DFT results

TiMoN in I4_1md, tetragonal was studied in PBEsol, where its lowest optical phonon at the zone centre (negative if imaginary) equals 107.9 cm⁻¹. hcp Ru ((11-20) in-plane biaxial strain of -1.2%) was studied in GFN1-xTB (tight binding), where its lowest optical phonon at the zone centre (negative if imaginary) equals 165.6 cm⁻¹. Within PET-OMat-S (machine-learned potential), NbNiAl2 in I-4m2, tetragonal is found to have a lowest optical phonon at the zone centre (negative if imaginary) of 140.4 cm⁻¹. ScGaN2 in R-3m, rhombohedral (at 8 GPa) was studied in PBEsol, where its lowest optical phonon at the zone centre (negative if imaginary) equals 153.1 cm⁻¹, its mean lattice thermal conductivity at 300 K equals 15.41 W/(m K), its lattice thermal conductivity across the c axis at 300 K equals 16.54 W/(m K), its lattice thermal conductivity along the c axis at 300 K equals 13.14 W/(m K) and its mean lattice thermal conductivity at 300 K with a single isotope of each element equals 15.54 W/(m K). Within LDA, BiTe in Fm-3m, cubic (+1.5% biaxial strain parallel to (110), zero out-of-plane strain) is found to have a lowest optical phonon at the zone centre (negative if imaginary) of 95.06 cm⁻¹. Within PBEsol, antifluorite Na2Se in Fm-3m (-1.5% uniaxial strain along [001]) is found to have a lowest optical phonon at the zone centre (negative if imaginary) of 159.8 cm⁻¹, a mean lattice thermal conductivity at 300 K of 4.450 W/(m K), a lattice thermal conductivity across the c axis at 300 K of 4.473 W/(m K), a lattice thermal conductivity along the c axis at 300 K of 4.406 W/(m K) and a mean lattice thermal conductivity at 300 K with a single isotope of each element of 4.500 W/(m K). Within r2SCAN, C15 TaV2 is found to have a lowest optical phonon at the zone centre (negative if imaginary) of 133.6 cm⁻¹. Within PBEsol, TaNbC2 in P4/mmm is found to have a lowest optical phonon at the zone centre (negative if imaginary) of 181.3 cm⁻¹. In experiments on InP (F-43m), the thermal conductivity is 0.68 W/(cm K) (300 K, n-type). In experiments on unstrained InP (F-43m), the thermal conductivity is 68 W/(m K) (300 K, handbook value). zinc-blende InP in F-43m (-0.75% biaxial strain in the (001) plane) was studied in PBEsol, where its lowest optical phonon at the zone centre (negative if imaginary) equals 297.3 cm⁻¹, its mean lattice thermal conductivity at 300 K equals 66.77 W/(m K), its lattice thermal conductivity across the c axis at 300 K equals 65.92 W/(m K), its lattice thermal conductivity along the c axis at 300 K equals 68.45 W/(m K) and its mean lattice thermal conductivity at 300 K with a single isotope of each element equals 67.53 W/(m K). RhPtAl2 in P4/mmm, tetragonal was studied in PBEsol, where its lowest optical phonon at the zone centre (negative if imaginary) equals 104.1 cm⁻¹. Within LDA, Rh2CuAl in P4/mmm, tetragonal is found to have a lowest optical phonon at the zone centre (negative if imaginary) of 96.77 cm⁻¹. Within LDA, wurtzite ZnS in P6_3mc, hexagonal ((0001) in-plane biaxial strain of +2.25%) is found to have a lowest optical phonon at the zone centre (negative if imaginary) of 68.50 cm⁻¹.